r²SCAN+rVV10 run on Ba2CuO2I (space group P21/m) finished: E_f = -2.2 eV per atom
r²SCAN+rVV10 run on Ge₇Sb₂Te₁₀ (space group R3m), spin-paired calculation finished: E_f = 0.0 eV per atom
DFT-r2SCAN run on Ba₂InIrO₆ (barium indium iridium oxide) (space group C2/m) finished: rate of change of the band gap with pressure = 0.7 meV/GPa, calculated volume deformation potential of the band gap a_V = -0.10 eV, calculated change in the smallest direct energy gap per unit volumetric strain = -0.53 eV, normalized volume derivative of the magnetic moment, (V/M)(dM/dV) = 0.05, bulk modulus B = 128 GPa
DFT-HSE06 run on ordered KMgAs₀.₅P₀.₅ (space group P4mm), praseodymium substitutional on potassium, 1b (0.5, 0.5, 0.28) (remark: 4f levels left out) finished: (+2/+1) CTL above the VBM = 1.44 eV, (+2/+1) CTL below the CBM = 0.83 eV, (+1/0) CTL above the VBM = 2.03 eV, (+1/0) CTL below the CBM = 0.24 eV
r²SCAN+rVV10 run on Fm-3m LaTe(100) on R-3m TlBiTe2(10-14) (remark: this method failed a lab check: work of separation) finished: ideal work of separation (W_sep) = 1.31 J/m2
r²SCAN+rVV10 run on ordered CuGaTe₁.₅S₀.₅ (space group C2), (111̄) surface, Cu-terminated, with Te beneath, from the bulk band edges finished: E_vac − E_CBM = 4.0 eV
DFT-r2SCAN run on ordered In₀.₅Ga₀.₅AlO₃ (space group C2/c) finished: energy above the ground-state hull = 104 meV atom⁻¹, atomization energy per atom = 5.48 eV per atom, crystallographic density D_x = 4.79 g/cm3
HSE06+D3 run on A15 Cr₃Si (remark: in the listed cell's axes, as a mean over any domains of the calculated R-3c structure) finished: C11 = 206 GPa, C12 = 61.7 GPa, C13 = 61.7 GPa, C33 = 206 GPa, C44 = 94.8 GPa, C66 = 94.8 GPa [experimental value: C11 = 415.5 GPa (single crystal, ultrasonic wave speeds), C12 = 98.7 GPa, C44 = 128.7 GPa (single crystal, ultrasonic wave speeds)]